Simulation summary

formula; space group; system; method; remark; result; lab value
LuCoC (lutetium cobalt carbide); P4₂/mmc; (103) slab, terminated by half a layer of Co over Lu; DFT (r2SCAN); -; μ_loc (topmost Co atoms) 1.46 Bohr magnetons; -
Ga₀.₅₆₂₅Al₀.₄₃₇₅As/GaP₀.₁₂₅As₀.₈₇₅ heterostructure, coherently strained to (001)-oriented GaAs; -; -; HSE06 with spin–orbit coupling; -; "conduction band offset (second layer relative to the first layer) -0.294 eV; valence band offset (first layer relative to the second layer) -0.221 eV; theoretical E_g(first layer) 1.916 eV; theoretical E_g(second layer) 1.401 eV"; -
TaPd2Cu; I4/mmm; -; HISS; -; K_0 221 GPa; -
K₃Ca₂RhO₆ (potassium calcium rhodium oxide); C2/m; -; hybrid DFT (HSE06); -; theoretical smallest direct gap 1.72 eV; -
GdHBrCl; P-3m1; -; r2SCAN+rVV10; -; "NN Gd–H separation 2.21 Å; NN Gd–Cl separation 2.81 Å; NN H–Br separation 2.93 Å"; -
MgPd4GaAl2; R-3m; -; DFT (r2SCAN); -; ρ × λ (worst axis) 13.0 ×10⁻¹⁶ Ω m²; -
PtSi; I4/mcm; -; DFT (r2SCAN); -; ρ × λ (worst axis) 48.8 ×10⁻¹⁶ Ω m²; -
Bi₂Si₂O₇; C2/m; N incorporated on the O sublattice, 8j site at (0.25, 0.15, 0.25), most favorable growth conditions for the defect; r2SCAN with HSE06 band edges; further charges may be stable; "ΔE_f(q = 0) with the Fermi energy at the VBM 3.07 eV; ΔE_f(q = -1) with the Fermi energy at the VBM 4.06 eV"; -
CdZn₄S₄Se (100) surface; I4̄m2; d_slab = 5.8 Å; DFT (PBEsol); -; surface ionisation energy 5.73 eV; -
La4Ag2PbGa; R-3m; +3.6% uniaxial strain along [11-20]; optB88-vdW; -; theoretical bandgap 0.00 eV; -
CaNb2O6; C2/m; (001) surface, ending in O over Nb, O and O, from the bulk band edges; hybrid DFT (HSE06); -; surface ionisation energy 7.52 eV; -
ordered Sr₀.₅Ca₀.₅O₂; P4/mmm; -; DFT (r2SCAN); -; ΔH_f -2.06 eV per atom; -
amorphous Al₂O₃–largely disordered BaRu interface, with 2 interfacial O atoms per nm²; -; -; r2SCAN with HSE06 band edges; "a learned potential made the glass; doubtful"; p-SBH 5.32 eV; -
Ca-Rh-Al compound CaRh₂Al₉; I4₁/amd; -; DFT (r2SCAN); -; "real relative permittivity (n² − k²) at 633 nm -2.2; dielectric loss factor ε″ at 633 nm wavelength 28"; -
Hf5Si3; P63/mcm; -; DFT (r2SCAN); -; average interband ε₂ between 800 and 2500 nm 30; -
Hf2CrB6; P6/mmm; -; DFT (r2SCAN); metallic, and in good metals electrons carry most of the heat; "K/μ 1.06; speed of longitudinal sound waves 7.61 km/s; transverse elastic wave velocity v_t 4.92 km/s; mean acoustic wave velocity 5.40 km/s; Debye characteristic temperature 763 K; κ_min 2.2 W/m-K"; -
La-Co compound La₂Co₇; R3̄m; -; DFT (r2SCAN); -; volume 15.4 Å³ per atom; -
Ca₃Y₃Ge₄ (calcium yttrium germanide); Amm2; -; DFT (r2SCAN); -; "real relative permittivity (n² − k²) at 633 nm 7.9; dielectric loss factor ε″ at 633 nm wavelength 14"; -
MnFeAs (manganese iron arsenide); F4̄3m; (110) slab, d_slab = 5.7 Å; DFT (r2SCAN); doubtful; E_surf 1.33 J m-2; -
SrAl₂O₄ (strontium aluminum oxide); Pnma; pressure: 5 GPa; hybrid DFT (HSE06); -; theoretical E_g (direct) 6.302 eV; SrAl2O4 (P21) at ambient pressure: band gap 6.5 eV
La₂O₂Te; I4/mmm; mobile electrons; HSE06 with spin–orbit coupling; -; "S (300 K, doping 1e+18 cm⁻³) -717 μV/K; S (300 K, doping 1e+19 cm⁻³) -518 μV/K; S (300 K, doping 1e+20 cm⁻³) -323 μV/K; S (300 K, doping 1e+21 cm⁻³) -139 μV/K"; -
LiY₃Si₂O₈F₂; C2/c; -; DFT (r2SCAN); -; "Fröhlich α (electrons) 3.59; polaronic binding energy of a conduction electron 235 meV; electron polaron effective mass 2.1 m_0; average longitudinal optical (LO) phonon energy 62 meV"; -
NaMnTiS₃ (sodium manganese titanium sulfide); P1̄; -; DFT (r2SCAN); -; "convex hull distance ΔE_hull 91 meV atom⁻¹; cohesive energy of the solid 4.32 eV per atom; D_calc 3.11 g/cm^3"; -
La-Mg-Ni compound La₄Mg₃Ni₂; P2/m; -; DFT (r2SCAN); -; K_0 37 GPa; -
Zr₃O₂ (zirconium oxide); R3̄c; O 1s core level; hybrid DFT (HSE06); -; binding energy with respect to E_F 531.32 eV; -
CdI2-type VCl₂; P3̄m1; T/K = 300; r2SCAN+U+rVV10; -; "upper cut-off frequency enclosing 50% of the integrated spectral thermal conductivity κ(ω) 78 cm^-1; upper cut-off frequency enclosing 90% of the integrated spectral thermal conductivity κ(ω) 139 cm^-1"; -
Ba₃Ho₂Cu₂PtO₁₀; C2/m; -; DFT (r2SCAN); -; "elastic constant C11 244 GPa; elastic constant C12 79.6 GPa; elastic constant C13 90.0 GPa; elastic constant C22 224 GPa; elastic constant C23 64.4 GPa; elastic constant C33 163 GPa"; -
Y-Zn-Al compound Y₃ZnAl₂; P4/mmm; -; DFT (r2SCAN); -; "imaginary dielectric function ε_2 (interband only) at 3 eV 16; imaginary dielectric function ε_2 (interband only) at 5 eV 4.3"; -
MnAlPa₂O₈ (manganese aluminum protactinium oxide); C2/m; -; DFT (r2SCAN); -; "antiferromagnetic-to-paramagnetic transition temperature 6.8 K; MFA critical temperature T_c 13 K; Curie–Weiss temperature -14 K; magnon energy bandwidth 1.8 meV; fastest spin-wave speed 0.89 km/s; lowest magnon velocity 0.26 km/s"; -
tetragonal ZrO₂(100) with a HfPdSn(110) overlayer; -; -; r2SCAN+rVV10 with HSE06 band edges; -; "valence band offset (film relative to the substrate) 4.06 eV; conduction band offset (film relative to the substrate) -1.06 eV"; -
BaY₄Si₅O₁₇; P2₁/m; F incorporated on the O sublattice, Wyckoff position 4f (0.36, 0.67, 0.7), growth conditions most favorable for the defect; r2SCAN with HSE06 band edges; -; "ΔE_f(q = +1) with the Fermi energy at the VBM -3.18 eV; ΔE_f(q = 0) with the Fermi energy at the VBM 2.64 eV; ΔE_f(q = -1) with the Fermi energy at the VBM 6.69 eV"; -
(NH4)2PaF7; P21/c; -; r2SCAN+rVV10; -; electron effective mass m_e* along the a direction 19 m_0; -